- 1T-RhTe₂: r2SCAN+rVV10 V(300 K) 24.29 A^3/atom, density at 300 K 8.16 g/cm3, bulk modulus without zero-point or thermal effects 54 GPa, B(0 K) 52 GPa, B(300 K) 48 GPa, isobaric heat capacity at 300 K 74.4 J/(mol K); vs expt.: density 8.26 g/cm³ (X-ray density); RhTe2 (Pa-3): volume 22.27 Å³/atom (diffraction)
- ReCrRh₆As₈ [Cm, No. 8]: PBEsol+DMFT γel 41.47 mJ/(mol K²)
- NiSc₄Te [Pnma, No. 62]: DFT (r2SCAN) E_hull 13 meV/atom, E_coh 4.47 eV per atom, Fermi-level density of states 0.89 per eV per atom, unenhanced Sommerfeld coefficient γ 12.54 mJ/(mol K²), crystal density 4.81 g/cm3, formation energy with SOC -0.625 eV per atom
- InAgTe₂ [P4̄m2, No. 115]: DFT (PBEsol) lowest ω_opt(Γ) (< 0 if imaginary) 31.75 cm^-1, orientation-averaged linear thermal expansion coefficient αL(300 K) 5.118 ppm/K, Grüneisen parameter at 300 K 0.561, constant-pressure heat capacity at 300 K 97.56 J/(mol K), S(298.15 K) 189.40 J/(mol K); vs expt.: InAgTe2 (chalcopyrite, I-42d): linear thermal expansion coefficient 4.3 10⁻⁶/K (polycrystal)
- Ti3P-type La₃Ge [P4₂/n, No. 86]: DFT (r2SCAN) E_coh 4.49 eV per atom, Fermi-level density of states 0.76 per eV per atom, unenhanced Sommerfeld coefficient γ 7.16 mJ/(mol K²), crystal density 6.28 g/cm3
- Sr3UZr2N6 [C2/m]: DFT (r2SCAN) heat capacity at 50 K and constant volume 43 J/(mol K), heat capacity at 100 K and constant volume 119 J/(mol K), heat capacity at 200 K and constant volume 212 J/(mol K), heat capacity at 298 K and constant volume 252 J/(mol K), heat capacity at 600 K and constant volume 286 J/(mol K), heat capacity at 1000 K and constant volume 294 J/(mol K)
- SnCo₄Si₇ [P4̄3m, No. 215]: PET-OMAD-S (machine-learned potential) orientation-averaged linear thermal expansion coefficient αL(300 K) 9.367 ppm/K, Grüneisen parameter at 300 K 1.665, constant-pressure heat capacity at 300 K 264.4 J/(mol K), S(298.15 K) 273.8 J/(mol K)
- CoAgSe₂ [C2/m, No. 12]: DFT (r2SCAN) E_hull 15 meV/atom, E_coh 3.41 eV per atom, Fermi-level density of states 0.05 per eV per atom, unenhanced Sommerfeld coefficient γ 0.44 mJ/(mol K²), crystal density 6.72 g/cm3
- Sn₃NiCo₃Zr₃ [P3m1, No. 156], double counting: fixed, bands: r2scan, kelvin: 600: r2SCAN+DMFT at 600 K with a fixed double counting magnetic-ion character at the poorer band edge in DMFT, set to 0 if gapless or if a wide band determines the gap 0.00 %, electronic heat capacity coefficient by DMFT 61 mJ/(mol K²)
- Mg3HfNi8Ga4 [Pmmm]: r2SCAN, quasi-harmonic to first order, at constant pressure, with the electrons' part, if any heat capacity at constant pressure at 300 K (r2SCAN) 389 J/(mol K)
- FeSc₆ [Pnma, No. 62]: DFT (r2SCAN) E_hull 106 meV/atom, E_coh 4.05 eV per atom, Fermi-level density of states 0.77 per eV per atom, unenhanced Sommerfeld coefficient γ 12.67 mJ/(mol K²), crystal density 3.39 g/cm3
- TaRbCl₆ [C2/c, No. 15]: r2SCAN+rVV10 heat capacity at 50 K and constant volume 79.2 J/(mol K), heat capacity at 100 K and constant volume 131.2 J/(mol K), heat capacity at 200 K and constant volume 172.8 J/(mol K), heat capacity at 298 K and constant volume 186.4 J/(mol K), heat capacity at 600 K and constant volume 196.0 J/(mol K), heat capacity at 1000 K and constant volume 198.4 J/(mol K)
- SnNiSb [R3̄m, No. 166]: PBEsol+DMFT γel 3.978 mJ/(mol K²)
- Pd₉Ni₇ [I4/mmm, No. 139]: PBEsol+DMFT γel 214.4 mJ/(mol K²)
- AlZnBS₄ [I4̄, No. 82]: DFT (r2SCAN) vibrational entropy at 50 K 10.5 J/(mol K), vibrational entropy at 100 K 39.2 J/(mol K), vibrational entropy at 200 K 101.5 J/(mol K), vibrational entropy at 298 K 152.6 J/(mol K), vibrational entropy at 600 K 260.4 J/(mol K), vibrational entropy at 1000 K 346.5 J/(mol K)
- Al₃Au₈Cu₂ [Cmmm, No. 65]: DFT (r2SCAN) E_hull 69 meV/atom, E_coh 3.71 eV per atom, Fermi-level density of states 0.30 per eV per atom, unenhanced Sommerfeld coefficient γ 9.2 mJ/(mol K²), crystal density 13.31 g/cm3, formation energy with SOC -0.191 eV per atom
- TiHf₃Ba₄O₁₂ [Amm2, No. 38]: DFT (r2SCAN) heat capacity at 50 K and constant volume 92 J/(mol K), heat capacity at 100 K and constant volume 214 J/(mol K), heat capacity at 200 K and constant volume 350 J/(mol K), heat capacity at 298 K and constant volume 412 J/(mol K), heat capacity at 600 K and constant volume 472 J/(mol K), heat capacity at 1000 K and constant volume 488 J/(mol K)
- Fe₇Co₂ [P3̄1m, No. 162]: PBEsol+DMFT γel 65.529 mJ/(mol K²)
- ZrHf₇O₁₆ [P1̄, No. 2]: DFT (r2SCAN) vibrational entropy at 50 K 24 J/(mol K), vibrational entropy at 100 K 103 J/(mol K), vibrational entropy at 200 K 283 J/(mol K), vibrational entropy at 298 K 444 J/(mol K), vibrational entropy at 600 K 802 J/(mol K), vibrational entropy at 1000 K 1092 J/(mol K)
- Zn₄AuPdLa₂ [Amm2, No. 38]: DFT (r2SCAN) E_hull 25 meV/atom, E_coh 3.25 eV per atom, Fermi-level density of states 0.50 per eV per atom, unenhanced Sommerfeld coefficient γ 9.44 mJ/(mol K²), crystal density 8.67 g/cm3, formation energy with SOC -0.597 eV per atom
- AuPdTe₃ [P2₁/m, No. 11]: r2SCAN+rVV10 E_hull 112 meV/atom, E_coh 3.28 eV per atom, Fermi-level density of states 0.35 per eV per atom, unenhanced Sommerfeld coefficient γ 4.10 mJ/(mol K²), crystal density 8.73 g/cm3, formation energy with SOC -0.125 eV per atom
- Al₄RhLaSi₂ [P4/mmm, No. 123]: DFT (PBEsol) lowest ω_opt(Γ) (< 0 if imaginary) 95.33 cm^-1, orientation-averaged linear thermal expansion coefficient αL(300 K) 10.00 ppm/K, Grüneisen parameter at 300 K 1.542, constant-pressure heat capacity at 300 K 181.44 J/(mol K), S(298.15 K) 210.16 J/(mol K)
- Pd₂BaAsP [I4/mmm, No. 139]: DFT (r2SCAN) E_hull 15 meV/atom, E_coh 4.16 eV per atom, Fermi-level density of states 0.32 per eV per atom, unenhanced Sommerfeld coefficient γ 3.80 mJ/(mol K²), crystal density 7.37 g/cm3
- Au₆Ca₂Si₃ [P6̄2m, No. 189]: DFT (r2SCAN) E_hull 0.0 meV/atom, E_coh 4.03 eV per atom, Fermi-level density of states 0.44 per eV per atom, unenhanced Sommerfeld coefficient γ 11.3 mJ/(mol K²), crystal density 10.31 g/cm3, formation energy with SOC -0.535 eV per atom